First-principles data

With DFT (r2SCAN), we obtain for O6 Pt1 Te1 Zn1 (No. 102) a calculated lowest direct energy gap with spin–orbit effects of 1.05 eV. Calculations on a (001)-oriented surface of Ga2 Sr1 Zn1 (No. 63) (13.4 Å film) with hybrid DFT (HSE06) yield an electron work function of 2.23 eV. Calculations on Mo(110) on ZnO(10−10) (wurtzite structure) with r²SCAN+rVV10 with HSE06 band edges yield a Schottky barrier height for electrons of -0.12 eV. With r²SCAN with HSE06 band edges, we obtain for Ni_{Li} in spodumene (LiAlSi2O6) (remark: further charges may be stable) a transition level (-1/-3) above E_v of 6.43 eV and a transition level (-1/-3) below E_c of 1.11 eV. With SevenNet-0 (machine-learned potential), we obtain for Bi1 Na1 O6 Sc2 (No. 146) a mean atomic volume of 13.2 Å3/atom. Calculations on Ga1 Li4 O6 Ta1 (No. 5) with DFT (r2SCAN) yield a distance to the convex hull of 40 meV/atom, an atomisation energy per atom of 5.35 eV per atom, a density ρ of 5.68 g cm⁻³ and a formation energy per atom including spin-orbit coupling of -2.505 eV per atom. With r²SCAN+rVV10, we obtain for Cl1 Nd1 Te1 (No. 129) (at 300 K) a κ_L along a of 4.8 W m⁻¹ K⁻¹, a lattice thermal conductivity along the b axis of 4.8 W m⁻¹ K⁻¹ and a c-axis lattice thermal conductivity of 3.6 W m⁻¹ K⁻¹. With r²SCAN with the gap of HSE06, with independent particles, we obtain for lead zirconate titanate 50/50 (No. 146) a k (film, λ = 532 nm) of 0.00 and a film RI at 532 nm of 2.51. Calculations on KP (P212121) with DFT (r2SCAN) yield a calculated widest gap in the density of states around E_F of 1.356 eV and a calculated energy separation between the highest filled and lowest empty states of 1.356 eV. With r²SCANh, we obtain for B2 Be2 O5 (No. 5) a magnetic moment per atom of 0.00 Bohr magnetons per atom. With r²SCAN+SOC, we obtain for holes in F3 In2 (No. 12) a Seebeck coefficient (1e+18 cm⁻³ doping, 600 K) of 618 μV K⁻¹, a Seebeck coefficient (1e+19 cm⁻³ doping, 600 K) of 421 μV K⁻¹, a Seebeck coefficient (1e+20 cm⁻³ doping, 600 K) of 229 μV K⁻¹ and a Seebeck coefficient (1e+21 cm⁻³ doping, 600 K) of 69 μV K⁻¹. With hybrid DFT (HSE06), we obtain for bismuth orthoniobate (No. 36) a calculated energy gap of 3.62 eV. When BiNbO4 (Pnna) is measured, the optical gap is 3.08 eV (at an unstated temperature, by diffuse reflectance, on a polycrystal).